Compound, Symmetry, Case, Theory, Result, expt.
Ru₄RhGa₅, "P4/mmm, no. 123", -, r²SCAN, bulk modulus B0 223 GPa, -
RhAs₂O₆, "C2/m, no. 12", -, HSE06, computed band gap 2.23 eV, -
Ag₃Te₂Cl, "P1̄, no. 2", -, r2SCAN+rVV10, computed minimum vertical gap between the valence and conduction bands 0.50 eV; computed energy gap including spin-orbit interaction 0.17 eV, -
NiGeTeO6, P-31c, at 300 K, r2SCAN+U, "a-axis lattice thermal conductivity 16 W m-1 K-1; b-axis lattice thermal conductivity 16 W m-1 K-1; κL,c 11 W m-1 K-1", -
BaLaBiO4, Imma, -, r2SCAN shifted to the HSE06 gap, n(0) 2.11; ion-clamped dielectric constant 4.46; n at 589 nm 2.19; long-wavelength birefringence 0.037; optical anisotropy Δn (589 nm) 0.044; νd 19, -
KGeH, "P2₁/m, no. 11", -, r2SCAN+rVV10, effective mass of electrons 0.18 m₀, -
orthorhombic perovskite KNbO₃, -, -, r²SCAN, volume per atom 13.0 Å3/atom, volume 12.94 Å³/atom (diffraction)
Sc3AlN, Cmmm, -, PBEsol, ΘD (elastic) 595.9 K, -